{"compound": "ordered Mg0.5Zn0.5O", "space_group": "R3m", "system": "-0.5% biaxial strain in the (0001) plane", "method": "HSE06", "computed band gap [eV]": 3.19, "observed": "Mg0.5Zn0.5O (alloy, P63mc): band gap = 4.5 eV (film)"}
{"compound": "Nb2NdCs3O8", "space_group": "P-3m1", "method": "r2SCAN", "electron mass (in the ab plane) [m_e]": 0.74, "electron mass (along c) [m_e]": 2.0}
{"compound": "α-Mg3N2", "system": "Li substitutional on Mg (Li_Mg)", "method": "r2SCAN with HSE06 band edges", "remark": "further charges may be stable", "transition level above valence band (0/-1) [eV]": 0.88, "transition level below conduction band (0/-1) [eV]": 1.88}
{"compound": "melt-quenched amorphous 60Al2O3·40HfO2", "method": "r2SCAN+rVV10", "remark": "a learned potential made the glass; this method failed its lab check; its conductivities tend to be low", "Allen-Feldman thermal conductivity (600 K) [W/(m K)]": 1.35}